Compound & Space group & Case & Theory & Result & observed \\
\hline
AgLaSrSe$_2$S & Cmcm, #63 & Ag-site vacancy (V$_\text{Ag}$) & r2SCAN+rVV10 with HSE06 band edges & number of unpaired electrons in the +1 charge state 0.00; number of unpaired electrons in the 0 charge state 1; number of unpaired electrons in the -1 charge state 0.00 & - \\
K2Cr2USe6 & C2/m & - & r2SCAN+rVV10 & E above hull 22 meV per atom; E$_{coh}$ per atom 4.11 eV/atom; density ρ 5.05 g/cm3; formation energy with SOC -1.246 eV/atom & - \\
LiInI$_4$O$_{12}$ & P$\bar{1}$, #2 & - & HSE06 & theoretical VBM–CBM gap 4.7 eV & band gap 4.27 eV (optical diffuse reflectance) \\
Ir$_4$Ca$_2$Ge$_3$As & P$\bar{4}$m2, #115 & - & r2SCAN & As 4s PDOS per atom integrated over occupied states 1.6; E$_F$-referenced center of mass of the occupied As 4s partial DOS -12.26 eV; As 4p PDOS per atom integrated over occupied states 3.6; E$_F$-referenced center of mass of the occupied As 4p partial DOS -4.76 eV & - \\